DFT results

copper oxysulfate in C2/m; RPBE; spin contribution to the Cu magnetic moment: 0.53 μ_B; vs lab value: ordered moment 0.86 μB (monoclinic dolerophanite, for Cu, 1.5 K, neutron powder diffraction)